Within RPBE, cubic silicon pyrophosphate in Pa3̄ is found to have a V/N of 11.8 Å^3/atom. Measurements on SiP2O7 (P21/c) find a volume of 11.01 Å³/atom (diffraction).

monoclinic C₁₅H₁₅BF₄N₂ in P2₁ was studied in r2SCAN+rVV10, where its mean Bader atomic volume of carbon equals 10.2 Å³, its mean Bader atomic volume of hydrogen equals 5.8 Å³, its mean Bader atomic volume of boron equals 1.0 Å³, its mean Bader atomic volume of nitrogen equals 11.3 Å³ and its mean Bader atomic volume of fluorine equals 15.9 Å³.

A neutral Sc-on-Ir antisite (4-fold site) in Sc2Ir5B2Si in P4/mbm (40-atom cell) was studied in MVS, where its DOS within ~0.4 eV of E_F equals 0.238 states/eV per atom.

triclinic Na₃Ag₂HP₄O₁₄ in P1̄ was studied in r²SCAN, where its first-neighbor distance r(H–O) equals 1.20 Å, its first-neighbor distance r(P–O) equals 1.50 Å, its first-neighbor distance r(Ag–O) equals 2.11 Å and its first-neighbor distance r(Na–O) equals 2.33 Å.

a Li₃Sb(100) [Fm3̄m]/Rb₂PtS₂(001) [Immm] junction was studied in r2SCAN+rVV10 with HSE06 band edges, where its E_v(Li₃Sb) - E_v(Rb₂PtS₂) equals 2.01 eV and its E_c(Li₃Sb) - E_c(Rb₂PtS₂) equals 0.633 eV.

A-site-ordered spinel CuGaCr₄S₈ (600 K) was studied in r²SCAN, where its lattice component of thermal conductivity (κ_l) equals 7.5 W m⁻¹ K⁻¹, its isotopically pure lattice thermal conductivity equals 7.5 W m⁻¹ K⁻¹, its lattice thermal conductivity including grain-boundary scattering (100 nm grains) equals 3.9 W m⁻¹ K⁻¹, its thermal diffusivity of the lattice equals 3.3 mm²/s, its C_V equals 2.28 MJ/(m³ K) and its anharmonic phonon linewidth as a percentage of phonon frequency (weighted by heat capacity) equals 1.7.

Within r²SCAN, cubic KBaBi₂O₆ in Fm3̄m is found to have a calculated density of 7.36 g/cm³, an E_hull (compound itself excluded from the hull) of -3 meV/atom, a cohesive energy of 4.11 eV atom⁻¹ and a density of states at the Fermi level of 0.07 per eV per atom.

Within r²SCAN, BiNiIO6 in P-31c is found to have a F_vib including zero-point energy at 50 K of 65 meV/atom, a F_vib including zero-point energy at 100 K of 63 meV/atom, a F_vib including zero-point energy at 200 K of 53 meV/atom, a F_vib including zero-point energy at 298 K of 35 meV/atom, a F_vib including zero-point energy at 600 K of -54 meV/atom and a F_vib including zero-point energy at 1000 K of -229 meV/atom.

Within HSE, tetragonal RuRh₂Pt in I4̄m2 is found to have a computed band-gap energy of 0.00 eV.

Within r2SCAN+D3(BJ)-ATM, rhombohedral ZnGaAsS in R3m ((0001) biaxial strain, ε = -0.8%) is found to have an E_strain of 1.442 meV/atom and an average in-plane stress (tensile positive) of -1.398 GPa.

Within r2SCAN+U, orthorhombic vanadium(III) oxyfluoride (VOF) in Ama2 is found to have a net magnetic moment μ of 0.67 μB/atom.

Within PET-OMat-S (machine-learned potential), tetragonal Ca₂RhNiGe₂ in P4̄m2 is found to have a lowest zone-centre optic mode frequency (negative when imaginary) of 107.5 cm^-1.